orthorhombic CaB2O4 in Cccm by r2SCAN+rVV10 => electron effective mass m* 1.17 m_e
(112)-oriented tetragonal Ba5Sn3O surface in I4/mcm by r2SCAN+rVV10 => workfunction 2.20 eV
(011)-oriented monoclinic FeCoGe2 surface in P21 by r²SCAN => specific surface energy 1.21 J m-2
TiAs2-type HfSb2 by r²SCAN => resistivity–mean free path product along the worst axis 134 ×10⁻¹⁶ Ω m²
tetragonal ZnIn2Se4 in P-42m by PBEsol (remark: doubtful) => relative permittivity εr (electronic contribution, averaged over directions) 8.294, direction-averaged lattice contribution to the thermal conductivity at 300 K 5.207 W/mK, phonon thermal conductivity perpendicular to the c-axis at 300 K 5.241 W/mK, lattice thermal conductivity parallel to c (300 K) 5.138 W/mK, isotopically pure lattice thermal conductivity κ_pure at 300 K, averaged over x, y and z 5.317 W/mK, long-wavelength refractive index n∞ averaged over polarisation directions 2.880 [experiment: ZnIn2Se4 (I-4): electronic permittivity = 6.84 (film, nanostructure, transmittance and reflectance)]
La3FeO6 in Cmc21, at 600 K by r2SCAN+U => frequency below which phonons contribute 50% of κL 46 cm-1, frequency below which phonons contribute 90% of κL 148 cm-1
CaYPS in R3m by PBEsol => cell volume per atom 22.4 Å³ per atom
4H-SiC, pair made of Si-site Mg and Si-site Mg (MgSi–MgSi) by HSE06 (remark: Mg_Si–Mg_Si(-4) may not be converged; Mg_Si–Mg_Si can rearrange into a lower defect) => net magnetic moment of the defect with charge -4 0 μ_B
rhombohedral In3O3N in R-3m, at 300 K by r²SCAN => lattice thermal conductivity κL 20 W/mK, monoisotopic lattice thermal conductivity 20 W/mK, lattice thermal conductivity at a grain size of 100 nm 7.5 W/mK, phononic thermal diffusivity 8.1 mm²/s, constant-volume heat capacity 2.42 MJ/(m³ K), heat-capacity-weighted phonon–phonon linewidth in per cent of frequency 1.5
orthorhombic Hf4AgAuN2 in Amm2 by r²SCAN => lightness in the CIE L*a*b* color space 79, a* coordinate in CIELAB color space 0.00, color parameter b* 4, C* value in CIELAB color space 4
A15 V3Au in Pm-3n, -2% uniaxial strain along [110] by PBEsol+DMFT => calculated energy gap 0.00 eV [experiment: unstrained V3Au (A15, Pm-3n): band gap = 0 eV (a metal, no gap)]
tetragonal La2LuSi2 in P4/mbm by r²SCAN => imaginary part of the dielectric constant due to interband transitions at 0.5 eV 27, imaginary part of the dielectric constant due to interband transitions at 0.75 eV 22, imaginary part of the dielectric constant due to interband transitions at 1 eV 17, imaginary part of the dielectric constant due to interband transitions at 1.25 eV 26, imaginary part of the dielectric constant due to interband transitions at 1.5 eV 31, imaginary part of the dielectric constant due to interband transitions at 2 eV 17